First-principles data

HSE12s+SOC predicts that ordered In0.75Al0.25As0.5Sb0.5 (space group Amm2) has a calculated largest spacing between adjacent energy levels near the Fermi level of 0.302 eV and a calculated E_gap (HOMO-LUMO) of 0.302 eV.

In experiments on unstrained Ta (Im-3m), the band gap is 0 eV (a metal, no gap). HSE gives Ta (space group Im-3m) (+2% uniaxial strain along [001], other dimensions held) a calculated bandgap energy of 0.00 eV.

HSE predicts that Rb4(O2)3 (space group P1) has a largest sphere-integrated O moment magnitude of 0.29 Bohr magnetons.

r²SCAN+U gives BiCoOsO6 (space group P312) a μ_Co of 0.04 Bohr magnetons, a μ_Os of 0.93 Bohr magnetons and a μ_O of 0.07 Bohr magnetons.

GGA-PBEsol predicts that GaAsO4 (space group I-4) has a long-wavelength refractive index n∞ averaged over polarisation directions of 1.670 and a Δn (ne − no) of 0.014.

r²SCAN predicts that GeSi7 (space group P-43m) has a position of the strongest infrared absorption band of 440 1/cm, an IIR of the strongest band of 1.18 km/mol, an IR intensity summed over all modes of 2.05 km/mol and a highest polar LO phonon frequency of 506 1/cm.

r²SCAN+rVV10 gives a-Sb–S (16 at.% Sb and 84 at.% S) (remark: a learned potential made the glass) a harmonic cV at 500 K of 0.514 J g⁻¹ K⁻¹ and a harmonic cV at 600 K of 0.521 J g⁻¹ K⁻¹.

HSE gives the neutral point defect V_Ta in TaW2Mo (space group Immm) (relative to the pure elements, supercell of 36 atoms) (remark: doubtful: it includes the strain energy of another functional's geometry) an energy of formation of 5.51 eV.

When Sb2Te2Se (R-3m) is measured, the band gap is 0.34 eV (296 K, optical transmission). HSE gives tetradymite-type Sb2Te2Se (space group R-3m) a calculated direct gap Eg^dir of 0.21 eV.

r²SCAN+rVV10 gives Ba4CaS5 (space group R-3m) an energy above the convex hull of 33 meV atom⁻¹, an atomisation energy per atom of 5.07 eV per atom and a density of 4.08 g/cm3.

r²SCAN gives La2GeWO8 (space group I-4) a highest polar LO phonon frequency of 876 1/cm.

r²SCAN predicts that TlSbP2S6 (space group P2_1) (remark: signs depend on the cell's orientation) has a second-order NLO tensor element d22 of 44.9 pm/V, a second-order NLO tensor element d14 of -7.16 pm/V, a second-order NLO tensor element d16 of 6.72 pm/V and a second-order NLO tensor element d23 of -2.26 pm/V.

r²SCAN+rVV10 with HSE06 band edges predicts that P3121 GeO2(10-11) on F-43m BAs(110) has a VBM of GeO2 relative to BAs of -3.51 eV and a CBM of GeO2 relative to BAs of 0.165 eV.

As measured, B6O (R-3m) has a shear modulus of 206 GPa (polycrystal) and a Young's modulus of 470 GPa (ceramic, 298 K, with <1% boron, extrapolated to zero porosity). BLYP gives alpha-B6O an orientation-averaged shear modulus G of 210 GPa, an isotropic Young's modulus of 477 GPa, an effective isotropic Poisson ratio of 0.137, a second-order elastic constant C11 of 578 GPa, a second-order elastic constant C12 of 110 GPa and a second-order elastic constant C13 of 43.8 GPa.

r²SCAN gives tetragonal Y2Ge2O7 a Frohlich constant for electrons of 2.00, a polaron binding energy for electrons of 133 meV, an electron-polaron mass m_pol of 0.69 m0, a hole Fröhlich coupling constant of 9.22 and a mean longitudinal optical phonon energy of 65 meV.

r²SCAN gives MgRu2O6 (space group P-31m) (calculated at 300 K) a lattice thermal conductivity (kL) of 4.8 W/(m K), a κ_lat without phonon-isotope scattering of 4.9 W/(m K), a lattice thermal conductivity at a crystallite size of 100 nm of 3.7 W/(m K), a lattice contribution to the thermal diffusivity of 1.7 mm²/s, an isochoric volumetric heat capacity of 2.84 MJ/(m³ K) and a heat-capacity-weighted phonon–phonon linewidth in per cent of frequency of 2.6.

Measurements on La2O2S (P-3m1) find a volume of 19.70 Å³/atom (diffraction). rVV10 predicts that hexagonal La2O2S (space group P-3m1) has a volume per atom of 20.2 Å3/atom.

HSE predicts that Cu 2p3/2 in Cu3Ta7O19 (space group P6_3/m) has a binding energy relative to the valence band maximum of 929.25 eV.

r²SCAN gives MoRu3Ge3Si (space group R3) an E_f of -0.27 eV per atom.

r²SCAN gives SrZnIn6 (space group P4/mmm) a volume-normalized absorption cross section of a small nanosphere in water (400–700 nm) of 11 μm²/μm³ and a volume-normalized absorption cross section of a small nanosphere in water (700–1350 nm) of 3.6 μm²/μm³.

r²SCAN gives α-Sr2VO4 (space group I4/mmm) a G of 79 GPa and an E of 201 GPa.

r²SCAN+rVV10 shifted to the HSE06 gap gives K2NpTe3 (space group C2/m) a calculated absorption onset relative to the band gap of 0.07 eV, a direct optical absorption onset E_onset at 10 μm⁻¹ of 2.01 eV, an absorption coefficient at 589 nm from direct transitions of 18 per μm and an ideal solar conversion efficiency of a 0.5 micron thick PV cell without phonon-assisted absorption of 25.7 %.

r²SCAN+rVV10 gives Fe2MnGa (space group Fm-3m) a crystal cohesive energy of 4.15 eV per atom.

r²SCAN+rVV10 gives I-42d MgGeAs2(001) on I-42d CdSnP2(100), fit 3 a closest approach of atoms across the junction of 2.29 Å.